Calculated properties

formula	symmetry	case	theory	remark	result	experiment
rhombohedral Ba₂CaB₂O₆	R3̄m	-	r²SCAN	-	V/N 14 A^3/atom	Ba2CaB2O6 (C2/m): volume = 13.76 Å³/atom (diffraction)
rhombohedral potassium scandium indium chloride K₂ScInCl₆	R3̄	-	r²SCAN	-	density ρ 2.425 g/cm^3; average distance from each atom to its closest neighbor 2.689 angstrom; cell parameter a 7.774 angstrom; lattice parameter c 17.69 angstrom; average distance between K and its 9 nearest neighbours 3.545 angstrom	-
monoclinic SbP	C2/m	-	r2SCAN+rVV10	-	bulk modulus 35 GPa	-
rhombohedral gold iridium selenide AuIrSe₂	R3̄m	hole-type charge carriers	HSE06 + spin-orbit coupling	-	maximum power factor divided by relaxation time at room temperature 12 ×10¹⁰ W/(m K² s); maximum power factor divided by relaxation time at 600 K 25 ×10¹⁰ W/(m K² s); maximum power factor divided by relaxation time at 900 K 38 ×10¹⁰ W/(m K² s)	-
cubic BaSiF₆	Fm3̄m	-	r²SCAN	-	energy separation between the two highest valence bands 0.00 eV	-
Mg2(SeO3)F2	Pnma	S on F's site	DD-RSH-CAM	further charges may be stable	ε(3+/2+) − Ev 2.05 eV; Ec − ε(3+/2+) 7.08 eV; ε(2+/+) − Ev 2.67 eV; Ec − ε(2+/+) 6.46 eV; ε(+/0) − Ev 3.29 eV; Ec − ε(+/0) 5.84 eV	-
orthorhombic magnesium hafnium oxide MgHf₂O₅	Cmcm	point defect V(Mg)	r2SCAN with HSE06 band edges	-	spectral width of the emission at room temperature (e⁻ capture, initial q = -1) 0.79 eV	-
Ni3Sn-type Al₃La	P6₃/mmc	-	BLYP	-	cell parameter a 6.851 angstrom; lattice parameter c 4.655 angstrom	a = 6.662, c = 4.609 Å (hexagonal, Mg3Cd type)
trigonal actinium indium plutonium oxide AcInPuO₆	P3̄1c	-	r²SCAN	-	formation energy per atom -2.7 eV per atom	-
Sr6Fe5O15	P1	-	r2SCAN+U	-	electron density-of-states effective mass 5.3 mₑ; effective conduction band density of states (300 K) 3.1e+20 cm⁻³; energy offset of the next same-spin conduction band 0.48 eV; separation between Ec↑ and Ec↓ 0.12 eV; hole effective mass 9.1 mₑ; hole density-of-states effective mass 6.5 mₑ	-
trigonal magnesium zinc phosphide MgZn₂P₂	P3̄m1	-	r²SCAN	-	Froehlich coupling parameter of the electron polaron 0.507; binding energy of the electron polaron 20 meV; electron polaron effective mass 0.25 mₑ; Frohlich coupling strength for holes 0.847; hole polaron binding energy 34 meV; polaron-renormalised hole mass 0.92 mₑ	-
monoclinic Sr-Au-Ga compound Sr₂Au₇Ga₂	C2/m	-	r²SCAN	-	imaginary part of the interband dielectric function at 0.5 eV 118; imaginary part of the interband dielectric function at 0.75 eV 61; imaginary part of the interband dielectric function at 1 eV 30; imaginary part of the interband dielectric function at 1.25 eV 20; imaginary part of the interband dielectric function at 1.5 eV 15; imaginary part of the interband dielectric function at 2 eV 9.9	-
rhombohedral rubidium bismuth sulfide RbBiS₂	R3̄m	-	r2SCAN+rVV10	-	bulk-to-shear modulus ratio 1.76; compressional wave velocity 3.85 km/s; shear-wave speed cs 2.19 km/s; average acoustic velocity 2.43 km/s; Debye temperature (ΘD) 238 K; minimum lattice thermal conductivity κ_min 0.49 W m⁻¹ K⁻¹	-
Pm(0001) (P6₃/mmc) with an Ir(111) (Fm3̄m) overlayer	-	-	r2SCAN+rVV10	-	work per unit area to separate the interface into two free surfaces 4.48 J m⁻²; d_min (film–substrate) 2.60 angstrom; work function difference (Ir minus Pm) 2.23 eV	-
Au2GaAlO4	P-3m1	-	r²SCAN	-	density ρ 9.93 g/cm^3; formation energy ΔEcp relative to the most competing phases 13 meV atom⁻¹; atomisation energy per atom 4.75 eV per atom	-
rhombohedral Ni₂AgAsO₆	R3	-	r2SCAN+U	-	band gap pressure coefficient 2.4 meV/GPa; calculated band gap volume deformation potential -0.43 eV; calculated aV (lowest direct gap) -0.48 eV; volume scaling exponent of the magnetic moment 0.17; bulk modulus (K) 179 GPa	-
Ag2Mg2TeO6	C2/m	-	r²SCAN	-	average net Bader charge per Ag atom 0.59 e; average net Bader charge per Mg atom 1.76 e; average net Bader charge per Te atom 3.37 e; average net Bader charge per O atom -1.35 e	-
Au2GeBr6	C2/c	-	r2SCAN+rVV10	-	Ge–Br nearest-neighbor distance 2.28 angstrom; Au–Br nearest-neighbor distance 2.46 angstrom	-
monoclinic Cu-Au-Al compound Cu₃AuAl₂	C2/m	-	r²SCAN	-	plasma frequency ωp 6.35 eV; square root of the mean-square Fermi velocity 9.93 ×10⁵ m/s; bulk resistivity × electron mean free path 12.5 ×10⁻¹⁶ Ω m²; minimum plasma frequency 5.62 eV; highest plasma frequency ωp in any direction 6.93 eV; ρλ along the most favorable axis 10.8 ×10⁻¹⁶ Ω m²	-
orthorhombic titanium niobium vanadium oxide Ti₂NbVO₈	Pmmm	-	GGA-PBEsol	-	cell parameter a 2.951 angstrom; lattice constant b 6.538 angstrom; lattice parameter c 6.597 angstrom; density ρ 4.795 g/cm^3; average distance from each atom to its closest neighbor 1.966 angstrom	-
WC-type VN	P6̄m2	-	r²SCAN	-	bulk modulus 356 GPa	VN (B1, Fm-3m): bulk modulus = 268 GPa (film on MgO substrate)
trigonal Co-Ni-Cu compound Co₄NiCu	P3m1	point defect Fe(Co) (site 4 of 8), 12.5% Fe doping	HSE	doubtful: the run may have ended in a false, metastable or unconverged electronic or spin state	N(E) within ~0.4 eV of EF 0.418 states/eV per atom; spin polarisation of the electronic states near the Fermi level -48.03 %; M_tot per cell 18.36 μB; largest single-site spin moment (m_max) 3.155 μB	-
orthorhombic TiMnSb₂O₈	Cmmm	-	r2SCAN+U	-	spacing between the uppermost valence band and the next one of like spin 0.09 eV	-
orthorhombic Ru-Rh-Al compound Ru₅RhAl₆	Cmmm	-	r²SCAN	-	N(E) within ~0.4 eV of EF 0.637 states/eV per atom	-